DFT results

| compound | space group | functional | volume [Å^3/atom] | measured |
|---|---|---|---|---|
| Ru3Pd3Al5In | Cmm2, no. 35 | PET-OMAD-S (machine-learned potential) | 14 | - |
| Ti4ZnInO2 | P-6m2, no. 187 | rVV10+U | 14 | - |
| TaZn7 | Fm-3m, no. 225 | PET-OMAD-S (machine-learned potential) | 15 | - |
| TlTaS3 | Pnma, no. 62 | vdW-DF2 | 26 | volume 22.97 Å³/atom (diffraction) |
| δ-yttrium sulfide | P21/m, no. 11 | B3LYP | 25 | volume 23.57 Å³/atom (293 K, diffraction) |
| TiAg6Al5 | Cmmm | SevenNet-0 (machine-learned potential) | 17 | - |
| Sr2Ag3ZnAl4 | P-4m2 | r2SCAN | 22 | - |